[r²SCAN+rVV10] rock-salt TiN in Fm-3m: magnetization M = 0.00 μB/atom
[r2SCAN] LiMg4InSi in P4/mmm: magnetization M = 0.00 μB/atom
[r²SCAN+rVV10] Ga2BiSb in I-42d: magnetization M = 0.00 μB/atom
[r2SCAN] BaMn2C2 in I4/mmm, (100)-oriented surface, 8.9 Å thin film: magnetization M = 0.69 μB/atom
[r²SCAN+rVV10] LaIn3 in Pm-3m: magnetization M = 0.00 μB/atom
[r2SCAN] Gd2Ti3Ge4 in Pnma: magnetization M = 1.85 μB/atom
[r2SCAN] NbCoNi2 in P4/mmm: magnetization M = 0.00 μB/atom
[vdW-DF3-opt2] tetragonal diiron boride in I4/mcm: magnetization M = 1.16 μB/atom; vs measured: saturation moment per atom = 1.27 μB (CuAl2 type)
[r²SCAN+U+rVV10] LiV3I8 in R-3m: magnetization M = 0.67 μB/atom
[r2SCAN] Y12Cu5Sn in Immm: magnetization M = 0.04 μB/atom
[r2SCAN] CrCo2Ge in P4/mmm: magnetization M = 1.00 μB/atom
[r²SCAN+rVV10] CdSiAsP in Cc: magnetization M = 0.00 μB/atom
[r²SCAN+rVV10] RbKMoO4 in C2/m: magnetization M = 0.00 μB/atom
[r2SCAN] K4Pa3SnO12 in Im-3m: magnetization M = 0.05 μB/atom
[r²SCAN+rVV10] C12H10CuN2O8 in P-1: magnetization M = 0.00 μB/atom
[HSE06] TiHf2TaO8 in C222 (remark: not the ground state): magnetization M = 0.08 μB/atom
[r2SCAN] ZrSe in P4/nmm: magnetization M = 0.00 μB/atom
[r2SCAN] Ce2Co15Ga2 in R-3m: magnetization M = 1.16 μB/atom
[r²SCAN+D4] FeB-type MnB in Pnma: magnetization M = 1.03 μB/atom; vs measured: saturation moment per atom = 0.96 μB (extrapolated to 0 K)
[r2SCAN] Si4CN4 in Pna21: magnetization M = 0.00 μB/atom
[r²SCAN+rVV10] VRu5ZrN7 in R3m, constrained to the VTi5ZrN7 lattice: magnetization M = 0.23 μB/atom
[r²SCAN+rVV10] CsSc5Zr2Te12 in C2/m: magnetization M = 0.00 μB/atom
[r2SCAN] CaLaO2 in Fd-3m: magnetization M = 0.00 μB/atom
[r2SCAN] MnFeGa in Pnma: magnetization M = 1.91 μB/atom
[PBEsol] CoPd3 in Pmmn, spins up-down-up-down: magnetization M = 0.00 μB/atom; vs measured: CoPd3 (alloy, Fm-3m): saturation moment per atom = 0.85 μB (magnetic induction)
[r²SCAN+rVV10] La3MnGaSe7 in P63: magnetization M = 0.00 μB/atom
[PBEsol] MoCo5Pt6 in Immm, at 4 GPa: magnetization M = 0.74 μB/atom
[r2SCAN] Fe4CoSiB2 in I4/mcm: magnetization M = 1.26 μB/atom; vs measured: Fe4CoSiB2 (alloy, tetragonal Cr5B3 type, I4/mcm): saturation moment per atom = 0.905 μB (5 K, SQUID magnetometry)
[r2SCAN] VPd2Cu in I4/mmm: magnetization M = 0.00 μB/atom
[WC] MnFe3 in P4/mmm: magnetization M = 1.77 μB/atom
[r2SCAN] Ce3RuSn6 in Cmcm: magnetization M = 0.00 μB/atom
[r²SCAN+U] SrV2O4 in Pmmn: magnetization M = 0.00 μB/atom